DFT results

Within DFT-r2SCAN, ZrNiP (P-6m2) is found to have a unscreened plasma energy of free electrons of 4.40 eV, a lowest plasmon of 19.55 eV, a sunlight absorbed by an opaque piece of 53 %, a daylight through a 10 nm film of 30 %, a width of hyperbolic range of 0.00 eV and a mean interband ε2 from 800 to 2500 nm of 12. As measured, unstrained SnSe (Fm-3m) has a volume of 27.27 Å³/atom (diffraction). alpha-SnSe ([100] axis strained uniaxially by +0.8%) was studied in rVV10, where its volume equals 29.0 Å³/atom. RbZnCl₃ (Cmc2₁, orthorhombic) was studied in DFT-HSE06, where its calculated band gap equals 5.85 eV. Within DFT-r2SCAN, VCrB₄ (P6/mmm, hexagonal) is found to have a quadrupole coupling size (Cr) of 8.49 MHz, a highest NQR line (Cr) of 4.25 MHz, a field gradient Vzz (B) of 0.43 ×10²¹ V/m², a field gradient's asymmetry (B) of 0.00, a quadrupole coupling size (B) of 0.423 MHz and a highest NQR line (B) of 0.212 MHz. Bi₂GaTaO₇ (Imma, orthorhombic) was studied in r²SCAN shifted to the HSE06 gap, where its refractive index at 589 nm (along a) equals 2.55, its refractive index at 589 nm (along b) equals 2.43 and its refractive index at 589 nm (along c) equals 2.49. Within DFT-r2SCAN, Cu2S (P43212) is found to have a magnetic moment of 0.00 μB/atom. NaCa₂PbCl₈ (P2/m, monoclinic) was studied in r²SCAN+rVV10, where its energy above hull equals 68 meV/atom, its cohesive energy equals 3.67 eV/atom, its density equals 3.00 g/cm³ and its formation energy with spin-orbit coupling equals -2.054 eV/atom. Within r²SCAN+rVV10, Li₃PaV₂Te₆ (C2/m, monoclinic) is found to have a magnetic moment of 0.00 μB/atom. CsBi₂VO₆ (Pca2₁, orthorhombic) was studied in G0W0 with spin-orbit coupling, where its calculated band gap equals 4.05 eV. Within DFT-r2SCAN, Pb₃O(OH)₂I₂ (C2/m, monoclinic) is found to have a volume of 24.3 Å³/atom. Within r²SCAN+rVV10 with HSE06 band edges, NbAs₂(201̄) on BiInO₃(100) (remark: this method failed a lab check: a barrier's change between two metals on one substrate) is found to have a hole barrier of 2.15 eV. AgInTe₂ (I4̄2d, tetragonal) (ε = +2.25% along [110], all other strain components zero) was studied in DFT-HSE06, where its lowest optical phonon at the zone centre (negative if imaginary) equals 33.35 cm⁻¹.